Calculated properties

formula & space group & system & functional & remark & result & observed \\
\hline
Cu1 Sc1 Se2 & #12 & - & r2SCAN shifted to the HSE06 gap & - & computed absorption onset energy minus bandgap 0.12 eV; threshold energy for direct absorption of 10 per micrometer 2.30 eV; direct contribution to the absorption coefficient at 589 nm 4.2 per μm; ideal solar conversion efficiency of a 0.5 micron thick PV cell without phonon-assisted absorption 29.0 % & - \\
Ba2 O6 Te1 Ti1 & #146 & - & DFT-r2SCAN & - & lattice vibrational free energy at 50 K 50 meV per atom; lattice vibrational free energy at 100 K 47 meV per atom; lattice vibrational free energy at 200 K 31 meV per atom; lattice vibrational free energy at 298 K 7 meV per atom; lattice vibrational free energy at 600 K -106 meV per atom; lattice vibrational free energy at 1000 K -313 meV per atom & - \\
As2 Ca1 O6 & #162 & valence-band holes & r2SCAN with spin–orbit coupling & The holes are so heavy that they may hop rather than move in bands, which the calculation assumes & thermopower at 600 K for a doping level of 1e+18 cm⁻³ 887 uV/K; thermopower at 600 K for a doping level of 1e+19 cm⁻³ 688 uV/K; thermopower at 600 K for a doping level of 1e+20 cm⁻³ 490 uV/K; thermopower at 600 K for a doping level of 1e+21 cm⁻³ 292 uV/K & - \\
Y2SiO5 & P21/c & - & DFT-r2SCAN & without LO-TO splitting & ω_max(Γ) 1044 cm-1 & Y2SiO5 (C2/c): highest zone-centre phonon = 970.5 cm⁻¹ (infrared generalized ellipsometry) \\